Formula & Symmetry & System & experiment & Functional & Result \\
\hline
Zn3Se2S & Cc & - & - & r2SCAN meta-GGA & vibrational entropy at 50 K 24.0 J/(mol K); vibrational entropy at 100 K 70.2 J/(mol K); vibrational entropy at 200 K 148.2 J/(mol K); vibrational entropy at 298 K 202.2 J/(mol K); vibrational entropy at 600 K 303.0 J/(mol K); vibrational entropy at 1000 K 378.6 J/(mol K) \\
orthorhombic TaNb & Cmmm & - & Nb0.5Ta0.5 (alloy, Im-3m): Sommerfeld coefficient 6.53 mJ/(mol K²) & PBEsol+DMFT & Sommerfeld coefficient 6.750 mJ/(mol K²) \\
cubic K$_{4}$IrH$_{6}$ & Im$\bar{3}$m & - & - & r2SCAN meta-GGA & E$_{hull}$ 68 meV/atom; cohesive energy 2.59 eV atom⁻¹; N(E$_{F}$) 0.21 per eV per atom; bare Sommerfeld coefficient 5.5 mJ/(mol K²); ρ 2.40 g cm⁻³; formation energy with SOC -0.356 eV atom⁻¹ \\
Ca3Ga2Sn2SiO12 & I41/acd & - & - & r2SCAN meta-GGA & C$_{V}$ at 50 K 38 J/(mol K); C$_{V}$ at 100 K 136 J/(mol K); C$_{V}$ at 200 K 286 J/(mol K); C$_{V}$ at 298 K 368 J/(mol K); C$_{V}$ at 600 K 456 J/(mol K); C$_{V}$ at 1000 K 482 J/(mol K) \\
rhombohedral Li$_{2}$MgPd$_{4}$Al & R$\bar{3}$m & - & - & r2SCAN meta-GGA & E$_{hull}$ 0.0 meV/atom; cohesive energy 3.82 eV atom⁻¹; N(E$_{F}$) 0.30 per eV per atom; bare Sommerfeld coefficient 5.68 mJ/(mol K²); ρ 7.36 g cm⁻³ \\
chalcopyrite silver aluminum disulfide (AgAlS2) & I$\bar{4}$2d & - & - & DFT (PBEsol) & mean coefficient of linear thermal expansion at room temperature 4.457 10⁻⁶/K; average Grüneisen parameter at room temperature 0.565; C$_{P}$(T = 300 K) 87.92 J/(mol K); entropy at 298.15 K 124.64 J/(mol K) \\
monoclinic aluminum orthoniobate (AlNbO4) & P2/c & - & AlNbO4 (C2/m): heat capacity 98.88 J/(mol K) (polycrystal, 273 K, DSC) & DFT (PBEsol) & lowest zone-centre optic mode frequency (negative when imaginary) 153.8 cm⁻¹; average high-frequency dielectric constant 5.046; mean coefficient of linear thermal expansion at room temperature 4.343 10⁻⁶/K; average Grüneisen parameter at room temperature 0.903; C$_{P}$(T = 300 K) 106.32 J/(mol K); entropy at 298.15 K 86.22 J/(mol K) \\
monoclinic Sc$_{8}$MgAg$_{2}$ & C2/m & - & - & r2SCAN meta-GGA & E$_{hull}$ 65 meV/atom; cohesive energy 3.66 eV atom⁻¹; N(E$_{F}$) 1.10 per eV per atom; bare Sommerfeld coefficient 28.5 mJ/(mol K²); ρ 3.95 g cm⁻³ \\
orthorhombic Ni$_{14}$PdPt & Amm2 & - & - & r2SCAN meta-GGA & E$_{hull}$ 46 meV/atom; cohesive energy 4.66 eV atom⁻¹; N(E$_{F}$) 0.88 per eV per atom; bare Sommerfeld coefficient 33.1 mJ/(mol K²); ρ 10.31 g cm⁻³; formation energy with SOC 0.022 eV atom⁻¹ \\
tetragonal yttrium oxide fluoride (YOF) & - & - & - & a learned potential, harmonic, on a structure that the potential relaxed and DFT didn't & upper-to-lower edge frequency ratio of the lowest phonon band gap (machine-learning potential, 1 if no gap) 1; E$_{ZP}$ (ML potential) 57.2 meV/atom; vibrational entropy at 298 K by a learned potential 63.3 J/(mol K) \\
TiV2Se6 & C2/m & sheet, 1 layer & - & PBEsol+DMFT & Sommerfeld coefficient 46.818 mJ/(mol K²) \\
NiBi intermetallic & - & - & - & r2SCAN meta-GGA & relative formation volume ΔV$_{f}$/V$_{elements}$ -18.8 %; heat of formation 4.54 kJ/mol; energy above competing phases 4.6 kJ/mol \\